Laboratory data

In the laboratory, NaDySe2 (α-NaFeO2 type, R-3m, Z = 3, hexagonal axes) shows a cell volume of 307 Å³.
According to lab measurements, C8H8CoF4O8 (P-1, Z = 1, 293 K, diffraction) has a cell volume of 289 Å³.
According to lab measurements, SrGaSn (P63/mmc, 12 atoms per cell, diffraction) has a cell volume of 335 Å³.
In the laboratory, U2Al19Co6 (C2/m, 108 atoms per cell, diffraction) shows a cell volume of 1670 Å³.
According to lab measurements, HfPd2 (MoSi2 type, I4/mmm, Z = 2) has a cell volume of 100 Å³.
In the laboratory, PbF4 (SnF4 type, I4/mmm, Z = 2) shows a cell volume of 145 Å³.
In the laboratory, Rh2As (α, anti-CaF2 type (C1), Fm-3m, Z = 4) shows a cell volume of 183 Å³.
According to lab measurements, Sc7Cl12N (R-3, hexagonal axes, 60 atoms per cell, single crystal, X-ray diffraction) has a cell volume of 1290 Å³.
In the laboratory, Y8H15C3ClO25 (P63, 104 atoms per cell, 296 K, diffraction) shows a cell volume of 1160 Å³.
According to lab measurements, CuAlO2 (delafossite, R-3m, hexagonal axes, Z = 3) has a cell volume of 120 Å³.
In the laboratory, Te2Ru (Pa-3, 12 atoms per cell, diffraction) shows a cell volume of 261 Å³.
According to lab measurements, Fe2O3 (hematite, R-3c, hexagonal axes, Z = 6, powder, hydrothermal, annealed at 673 K, 36 nm crystallites, 0.35% water loss, X-ray diffraction) has a cell volume of 303 Å³.